Computed values

Q: What does r²SCAN with HSE06 band edges give for Li incorporated on the Mg sublattice (Li_Mg) in AgMgAsO₄ [I4̄, #82] (reservoirs: phases into which the host would decompose) (remark: further charges may be stable)?
A: The defect formation enthalpy with the Fermi energy at midgap is 0.70 eV.

Q: What does r2SCAN give for K2FeS2F [P-3m1]?
A: The electron eff. mass (ab plane) is 2.9 m0.

Q: What does r2SCAN give for Y₇Pt₂Se₂ (100) [Imm2, #44] (terminated by Y₇Pt₂Se₂ over Y₇Pt₂Se₂)?
A: The half the trace of the surface stress tensor (tensile positive) is 1.5 N/m.

Q: What does r²SCAN with spin–orbit coupling give for CrCoNi₁₄ [Amm2, #38]?
A: The spin magnetization is 0.98 T.

Q: What does r²SCAN with HSE06 band edges give for P on Si's site in ZrSi2O6 [C2/c] (in the growth that favours it most) (remark: further charges may be stable)?
A: The formation energy (charge +1, Fermi level at VBM) is -3.70 eV, the formation energy (charge 0, Fermi level at VBM) is 1.33 eV and the formation energy (charge -1, Fermi level at VBM) is 7.74 eV.

Q: What does r²SCAN with spin–orbit coupling give for KBS₄O₁₂Cl₄ [Cc, #9]?
A: The spin-orbit-induced spin splitting in the valence band is 2 meV and the conduction-band spin splitting is 0.00 meV.

Q: What does r2SCAN give for Ta₄VGe₃ [I4/mcm, #140]?
A: The Bader partial charge averaged over Ta sites is 0.73 e, the Bader partial charge averaged over V sites is 0.75 e and the Bader partial charge averaged over Ge sites is -1.23 e.

Q: What does PBEsol give for a slab model of the (110) surface of Ir₄Co₅ (thickness ≈ 11 Å, indexed as {100} in the underlying cubic cell)?
A: The total magnetic moment per atom is 0.79 μ_B/atom.

Task: estimate the HSE06 result for Al2Se3 [I41md].
Answer: theoretical VBM–CBM gap 3.44 eV
In the lab, Al2Se3 (α) shows a band gap of 3.1 eV.

Task: estimate the r2SCAN result for La3RhAu2 [C2/m].
Answer: principal EFG component Vzz at the Rh site -2.22 ×10²¹ V/m² and EFG asymmetry parameter η at the Rh site 0.29

Q: What does LDA give for titanium disulfide [P4₂/mnm, #136]?
A: The V/N is 18.4 A^3/atom.
In experiments on TiS2 (C2/m), the volume is 39.12 Å³/atom (diffraction).

Task: estimate the r2SCAN result for Li₂US₃ [C2/m, #12].
Answer: theoretical band gap Eg of the nonmetallic spin channel 3.06 eV

Q: What does HSE06 give for barium zinc tungstate [Fm3̄m, #225]?
A: The optical dielectric constant is 4.33, the index of refraction (n) is 2.08, the birefringence Δn is 0.000, the sub-bandgap reflectance is 0.123 and the electronic polarizability volume is 16.9 Å³ per formula unit.

Q: What does r2SCAN give for YRuPO [P4/nmm]?
A: The ΔHf is -2.24 eV/atom.

Q: What does r²SCAN+rVV10 give for NbF5 [Pnma]?
A: The Nb–F nearest-neighbor distance is 1.82 Å.

Task: estimate the MACE-MPA-0 (machine-learned potential) result for PtCo₂Ge₂ [P4/mbm, #127].
Answer: elastic stiffness constant C44 35.09 GPa and Voigt-Reuss-Hill Poisson ratio ν_VRH 0.426